First-principles data

Within r2SCAN, scheelite ScVO4 (under biaxial strain of -0.75% in the (001) plane) is found to have a static dielectric constant ε_0 of 20.9.

Within PBEsol, Sr2GaNbO6 (Fm-3m) is found to have a calculated E_g of 3.37 eV. In the lab, Sr2GaNbO6 (I4/m) shows a band gap of 3.8 eV (powder, diffuse reflectance).

The (1 0 0) surface plane of danburite (CaSi2B2O8) (top layer O, then 2 B, 2 O and 2 O, from the bulk band edges) was studied in r2SCAN, where its VBM depth below vacuum equals 7.29 eV.

S-site Ge (Ge_S) (site 1 of 3) in 6H-ZnS (P63mc) (1 in every 24 substituted) was studied in r2SCAN, where its unit-cell parameter a equals 3.803 Å, its unit-cell parameter c equals 18.89 Å, its average of the 4 shortest interatomic distances from the doping site equals 2.445 Å and its change in cell volume per atom equals 0.777 %.

Within r2SCAN, Mn8Cu3Ga5 (P4/mmm) is found to have a max. atomic moment of 3.60 Bohr magnetons, a net magnetization of 0.00 T, an abs(P(E_F)) of 0.00 % and an energy of the lowest non-ferromagnetic order relative to the ferromagnetic state of -50 meV per magnetic atom.

In5AlN5As (P3m1) was studied in M05 (remark: doubtful), where its calculated max. energy gap near E_F equals 0.759 eV and its calculated HOMO-LUMO gap equals 0.759 eV.

Within r2SCAN, a self-trapped electron in Nd(IO3)3 (P21/c) is found to have an energy gain upon self-trapping of 1.17 eV, a level position below the CBM of 3.35 eV, a lattice distortion energy of 2.18 eV and a hopping barrier of 0.74 eV.

Within r2SCAN+U, NaUBr5 (C2/c) is found to have a convex hull distance ΔE_hull of 47 meV atom⁻¹ and a theoretical density of 4.28 g/cm³.

RhAu2Zn3 (P4/mmm) was studied in HSE06, where its calculated E_g equals 0.00 eV.

Within r2SCAN, Na8SnSi6O18 (R-3m) is found to have a static dielectric constant ε_0 of 9.0.

the diamond(001)–Ta interface was studied in r2SCAN, where its specific interfacial energy equals 3.35 J/m2.

Within r2SCAN, a neutral C vacancy (V_C) in Hf3Ti2C2N3 (R-3m) (periodic cell with 40 atoms) is found to have an average outward displacement of the defect's nearest neighbors of 0.096 Å and a maximum displacement of a host atom from its unrelaxed position of 0.144 Å.

Within HSE06, Ti-site Nb (Nb_Ti) in Ba2TiO4 (P21/c) is found to have a zero-phonon line for hole capture in charge state 0 of 4.61 eV, a Franck-Condon shift d_FC for capture of a hole by a center of charge 0 of 1.54 eV, an average vibrational quantum for hole capture by a center of charge 0 of 54 meV, a lower-bound Huang-Rhys factor for capture of a hole by the defect with charge 0 of 28.6, a classical barrier ΔE_b for non-radiative hole capture in the 0 charge state of 1.52 eV and a peak photon energy emitted if hole capture by the 0 charge state is radiative of 3.06 eV.

Within r2SCAN+D3(BJ), BeGaAlSe4 (I-4) (+1.6% biaxial strain in the (001) plane) is found to have an E_strained − E_unstrained of 2.853 meV atom⁻¹ and a mean biaxial stress (tension positive) of 1.263 GPa.

InRhF6 (C2/m) was studied in r2SCAN+rVV10, where its convex hull distance ΔE_hull equals 79 meV atom⁻¹, its atomization energy per atom equals 3.98 eV/atom and its theoretical density equals 5.34 g/cm³.

Within r2SCAN, Sc2Ni6P5 (I4/mmm) is found to have a bulk elastic modulus of 176 GPa.

P42/mnm IrO2(101) on P42/mnm TiO2(101) was studied in r2SCAN+rVV10 with HSE06 band edges (remark: this method failed a lab check: a barrier's change between two metals on one substrate), where its n-type barrier height equals 1.48 eV and its p-type barrier height equals 1.89 eV.

Within r2SCAN, MnRu6Al5 (Cmmm) is found to have a closest Mn–Ru contact distance of 2.57 Å and a closest Ru–Al contact distance of 2.57 Å.

Within r2SCAN with HSE06 band edges, an In vacancy (V_In) in Ag2ScInO4 (P-3m1) (remark: further charges may be stable) is found to have a number of unpaired electrons per defect of charge -2 of 1 and a number of unpaired electrons per defect of charge -3 of 0.00.

Within PET-OMat-S (machine-learned potential), FeTi2Te4 (C2/m) is found to have a V/N of 23.5 A^3/atom.

Within r2SCAN, β-Pt2Si is found to have an E_form of -0.65 eV/atom. Measurements on Pt2Si (I4/mmm) find a formation enthalpy of -213 kJ/mol (298 K).

Within r2SCAN+rVV10, MoRuBe (Pnma) is found to have a modulus of rigidity (G) of 130 GPa and a Young modulus of 334 GPa.

La2AuAl (P21/m) was studied in r2SCAN, where its C_abs/V of a small sphere in water (400–700 nm) equals 23 μm²/μm³ and its C_abs/V of a small sphere in water (700–1350 nm) equals 5.1 μm²/μm³.

Within r2SCAN, Sc3ZrTi2N6 (C2/m) is found to have a worst-axis ρ_0λ of 11.2 ×10⁻¹⁶ Ω m².